Simulation summary

According to hybrid DFT (HSE06), Fe₃Se₄V [P-4, no. 81] has a calculated direct band gap of 1.68 eV. At the hybrid DFT (HSE06) level, anti-CdCl2-type cesium oxide [R-3m, no. 166] shows a calculated direct band gap of 2.92 eV and a calculated SOC-corrected band gap of 2.26 eV. Experimentally, it has a smallest direct gap of 2.2 eV (powder, 4.2 K, optical absorption) and an optical gap of 1.65 eV (an indirect edge, at 4.2 K, by optical absorption). At the GW (G0W0@r2SCAN) level, O₄WY [Cmmm, no. 65] shows a calculated direct band gap of 2.45 eV, a quasiparticle renormalization factor Z at the VBM of 0.77 and a QP renormalization factor Z_CBM of 0.78. According to hybrid DFT (HSE06), Cs5AsS4Cl2 [Amm2] has a calculated direct band gap of 3.41 eV and a calculated SOC-corrected band gap of 3.41 eV. At the hybrid DFT (HSE06) level, Br₄Cs₅H [I4/mmm, no. 139] shows a calculated direct band gap of 3.97 eV and a calculated SOC-corrected band gap of 3.82 eV. At the r2SCAN+rVV10 level, CsNaPH [P3m1] shows a calculated direct band gap of 1.66 eV. According to hybrid DFT (HSE06), Mn3Sb2O4I4 [Cmce] has a calculated direct band gap of 2.95 eV and a calculated SOC-corrected band gap of 2.88 eV. According to hybrid DFT (HSE06), C₁₂H₉N₂O₅PV [P2₁/m, no. 11] has a calculated direct band gap of 2.95 eV. At the hybrid DFT (HSE06) level, ordered Ba₀.₅Ca₀.₅F₂ [Cmc2₁, no. 36] shows a calculated direct band gap of 8.53 eV. According to hybrid DFT (HSE06), Cl₆GaIr [C2, no. 5] has a calculated direct band gap of 3.81 eV, a calculated SOC-corrected band gap of 3.70 eV and a calculated direct band gap with SOC of 3.73 eV. At the hybrid DFT (HSE06) level, Ca2TeI2 [R-3m] shows a calculated direct band gap of 4.20 eV, a calculated SOC-corrected band gap of 3.12 eV and a calculated direct band gap with SOC of 4.07 eV. According to GW (G0W0@HSE06), ordered Mg₀.₂₅Hg₀.₇₅Se [I-42m, no. 121] has a calculated direct band gap of 1.10 eV, a quasiparticle renormalization factor Z at the VBM of 0.75, a QP renormalization factor Z_CBM of 0.78, a calculated SOC-corrected band gap of 1.01 eV and a calculated direct band gap with SOC of 1.01 eV. At the hybrid DFT (HSE06) level, GeI₄RbTl [I4mm, no. 107] shows a calculated direct band gap of 1.17 eV, a calculated SOC-corrected band gap of 1.04 eV and a calculated direct band gap with SOC of 1.04 eV. According to hybrid DFT (HSE06), Ba2BiInSe5 [Cmc21] has a calculated direct band gap of 2.15 eV, a calculated SOC-corrected band gap of 1.68 eV, a calculated density of 5.92 g/cm^3 and a decomposition energy (negative if stable) of -14 meV/atom. In the lab, it shows a band gap of 1.4 eV and a density of 6.049 g/cm³ (single crystal, 293 K, X-ray density, single-crystal X-ray diffraction). At the hybrid DFT (HSE06) level, Al₆Ca₄CrO₁₆ [I-4, no. 82] shows a calculated direct band gap of 4.26 eV and a calculated SOC-corrected band gap of 4.26 eV. At the hybrid DFT (HSE06) level, AuCsSe₃Th [Cmcm, no. 63] shows a calculated direct band gap of 2.50 eV, a calculated SOC-corrected band gap of 2.42 eV and a calculated direct band gap with SOC of 2.47 eV. At the hybrid DFT (HSE06) level, NaPS₂Sc₂ [P-3m1, no. 164] shows a calculated direct band gap of 2.30 eV. According to LC-ωPBE, uranium dioxide (UO₂) [Fm-3m, no. 225] (geometry optimized at the r²SCAN+U level) has a calculated direct band gap of 8.58 eV. Measurements on it find a band gap of 2.3 eV. According to hybrid DFT (HSE06), Ho₃O₆Sc [R-3, no. 148] (remark: 4f levels left out) has a calculated direct band gap of 6.09 eV. At the hybrid DFT (HSE06) level, FrLiPbS2 [C2/m] shows a calculated direct band gap of 2.52 eV, a calculated SOC-corrected band gap of 2.29 eV and a calculated direct band gap with SOC of 2.33 eV. According to r2SCAN+rVV10, BaO₈Os₂ [C2/m, no. 12] has a calculated direct band gap of 0.49 eV and a calculated SOC-corrected band gap of 0.34 eV. According to r2SCANh, tetragonal CsAuCl3 perovskite [I4/mmm] has a calculated direct band gap of 1.43 eV. At the hybrid DFT (HSE06) level, INaO₆Pt [P-31c, no. 163] shows a calculated direct band gap of 3.94 eV, a calculated SOC-corrected band gap of 3.77 eV and a calculated direct band gap with SOC of 3.82 eV.